- LaCr2Si2 in No. 139: DFT-PBE computed band gap 0.00 eV
- MoS2, doped with 10^18.5 cm⁻³ P and 10^16.6 cm⁻³ O, grown at 1100 °C with anion share 0.55 and 10^−4 bar of hydrogen, annealed at 600 °C: r2SCAN (remark: hydrogen from H2 or its compound with the anion, whichever gives it the lower chemical potential; in holes, at the solubility limit) log10 of the doping limit per cm³ 18.80
- manganosite (MnO): r2SCAN+U density 5.38 g/cm³, energy above competing phases -104 meV/atom [observed: density 5.43 g/cm³ (293 K)]
- RaAc3 in No. 221: DFT (r2SCAN) computed band gap 0.00 eV
- HfOsGe in No. 189: DFT (r2SCAN) density 15.00 g/cm³, energy above competing phases 26 meV/atom, cohesive energy 6.76 eV/atom, states at Fermi level 0.39 per eV per atom
- LaPt3 in Pm-3m, compare: elements: DFT (LDA) volume in LDA 17.72 Å³ per atom, formation energy in LDA -0.820 eV per atom [observed: volume 16.91 Å³/atom (diffraction)]
- CsTl4Cl5 in No. 63: DFT-PBE net magnetic moment 0.00 μB per atom
- NbVCN in No. 156: SevenNet-0 (machine-learned potential) formation energy -0.55 eV per atom
- Ag3CuI4 in P-43m, +2.4% biaxial strain in the (110) plane: PBE+D3(BJ) (remark: doubtful: it includes the strain energy of another functional's geometry) energy relative to the unstrained cell 12.53 meV/atom
- spinel MgIn2S4: DFT (r2SCAN) static dielectric constant 11.4
- FeAlBr6 in No. 146: DFT (r2SCAN) net magnetic moment 0.00 μB per atom
- Cu4NbS4Cl in No. 46: hybrid DFT (HSE06) computed band gap 1.62 eV